{"formula": "(100) CsTaB₂O₆ surface", "sg": "Pmn2₁", "case": "terminated by O over O and B", "xc": "r²SCAN", "occupied surface-state level above the bulk VBM [eV]": 0.93, "scalar surface stress ½ Tr f (positive if tensile) [N/m]": -0.3}
{"formula": "Ga₇Se₁₀", "sg": "R32", "case": "As atom occupying a Se lattice site (AsSe), site 18f at 0.03 0.47 0.39", "xc": "HSE06", "remark": "further charges may be stable", "(-1/+1) defect level above the top of the valence band [eV]": 0.61, "(-1/+1) defect level below the bottom of the conduction band [eV]": 1.95}
{"formula": "KHI", "sg": "R3m", "xc": "r2SCAN+rVV10", "average Bader charge of K [e]": 0.83, "average Bader charge of H [e]": -0.02, "average Bader charge of I [e]": -0.81}
{"formula": "(112̄0) CaCdPH surface", "sg": "P6₃mc", "case": "8.4 Å film", "xc": "HSE06", "calculated E_g [eV]": 2.31}
{"formula": "C₁₀H₇ClO", "sg": "Pna2₁", "xc": "r2SCAN+rVV10", "energy separation between the two highest valence bands [eV]": 0.00}
{"formula": "Nb2Ti3Ir", "sg": "R-3m", "xc": "PBEsol", "DOS within ~0.2 eV of E_F [states/eV per atom]": 0.966, "VRH shear modulus G [GPa]": 71.98, "isotropic Young's modulus in the Voigt–Reuss–Hill (VRH) scheme [GPa]": 190.6, "elastic stiffness constant C11 [GPa]": 257.4, "elastic stiffness constant C12 [GPa]": 103.3, "elastic stiffness constant C13 [GPa]": 155.3}
{"formula": "AgS₂TaO₇", "sg": "Cmcm", "case": "+1.6% biaxial strain in the (100) plane, other dimensions held", "xc": "rev-vdW-DF2", "directionally averaged hole effective mass (harmonic mean) [m₀]": 3.911, "strain energy E_s [meV per atom]": 2.459, "mean in-plane stress (negative in compression) [GPa]": 2.201}
{"formula": "TmRhIn", "sg": "P-62m", "xc": "r²SCAN", "σ_abs/V for a small spherical nanoparticle in water at λ = 400–700 nm [μm²/μm³]": 18, "σ_abs/V for a small spherical nanoparticle in water at λ = 700–1350 nm [μm²/μm³]": 6.1}
{"formula": "CePu₂O₆", "sg": "P3̄m1", "xc": "r²SCAN", "conduction-band effective mass [m₀]": 5.70}
{"formula": "lacunar spinel AlV₄S₈", "sg": "F4̄3m", "xc": "r²SCAN", "unit-cell parameter a [Å]": 9.701, "measured": "a = 9.688 Å (single crystal, single-crystal X-ray diffraction)"}
{"formula": "melilite-type Ba₂MgGe₂O₇", "xc": "r²SCAN", "B_0 [GPa]": 81}
{"formula": "DyGaO₃", "sg": "Pnma", "xc": "r²SCAN", "electronic dielectric constant": 4.21, "ε_0 − ε_∞": 14.2, "refraction index": 2.05, "optical birefringence": 0.034, "below-bandgap Fresnel reflectance": 0.119, "electronic dipole polarizability [Å³ per formula unit]": 6.75}
{"formula": "Ti2Ga3Al3", "sg": "Pmmm", "xc": "r²SCAN", "mean interband ε″ (800–2500 nm)": 29}
{"formula": "Al₂B₂PAs₃", "sg": "Cm", "xc": "PBEsol", "wavenumber of the lowest-lying optical phonon at the Brillouin zone centre (negative if imaginary) [cm^-1]": 66.80}
{"formula": "Hf₂S(0001) [P6₃/mmc] with a ScPd₃(111) [Pm3̄m] overlayer", "xc": "r2SCAN+rVV10", "separation work [J m⁻²]": 4.14, "shortest nearest-neighbour distance across the interface [Å]": 2.55, "contact potential difference Φ(ScPd₃) − Φ(Hf₂S) [eV]": -0.0577}
{"formula": "YMg₂Al", "sg": "P4/mmm", "xc": "r²SCAN", "Y 4d contribution to N(E_F) in states per eV per Y atom": 0.99, "Al 3p contribution to N(E_F) in states per eV per Al atom": 0.58}
{"formula": "LaCrOS₂", "sg": "Pnma", "xc": "HSE06", "calculated E_g [eV]": 2.07}
{"formula": "α-SrTa₂O₆", "case": "free holes", "xc": "r2SCAN + spin-orbit coupling", "remark": "The holes are so heavy that they may hop rather than move in bands, which the calculation assumes", "S (300 K, doping 1e+18 cm⁻³) [μV K⁻¹]": 774, "S (300 K, doping 1e+19 cm⁻³) [μV K⁻¹]": 575, "S (300 K, doping 1e+20 cm⁻³) [μV K⁻¹]": 378, "S (300 K, doping 1e+21 cm⁻³) [μV K⁻¹]": 186}
{"formula": "Ba₄CuAu₃", "sg": "P6̄m2", "xc": "r2SCAN+SOC", "DOS within ~0.4 eV of E_F [states/eV per atom]": 0.733, "mixing enthalpy with respect to P63/mmc BaCu and P63/mmc BaAu [meV per atom]": -14.92}
{"formula": "Li₇NpO₆", "sg": "R3", "xc": "r2SCAN+U", "ΔH_f [eV/atom]": -2.38}
{"formula": "Cs₂CaCrBr₆", "sg": "C2/m", "xc": "HSE06", "maximum absolute site-projected moment within Cr spheres [μ_B]": 3.58}
{"formula": "TiNbC₂", "sg": "P6̄m2", "xc": "HSE06", "calculated E_g [eV]": 0.00}
{"formula": "SbS", "sg": "P3̄m1", "xc": "r2SCAN + spin-orbit coupling", "remark": "The undoped crystal's own electrons and holes change the coefficient by 10 μV/K or more up to 10²⁰ per cm³ at 300 K, up to 10²⁰ at 600 K and up to 10²⁰ at 900 K, and the second set's often at heavier doping and lower temperature too. Those values, of which some even have their sign reversed, hang on the gap, and on giving electrons and holes the same relaxation time. r2SCAN usually makes a gap too narrow. HSE06 gives these bands a gap of 0.05 eV", "intrinsic a-axis thermopower at room temperature [μV K⁻¹]": -57, "intrinsic a-axis thermopower at 600 K [μV K⁻¹]": -30, "intrinsic a-axis thermopower at 900 K [μV K⁻¹]": -22}
{"formula": "GeRuSe", "sg": "Pmn21", "xc": "r²SCAN", "EFG tensor eigenvalue V_zz for Ge [×10²¹ V/m²]": -23.4, "η of the EFG at Ge": 0.12, "absolute value of eQV_zz/h at the germanium nucleus [MHz]": 111, "Ge NQR frequency ν_NQR (highest line) [MHz]": 18.5, "EFG tensor eigenvalue V_zz for Ru [×10²¹ V/m²]": 14.2, "η of the EFG at Ru": 0.90}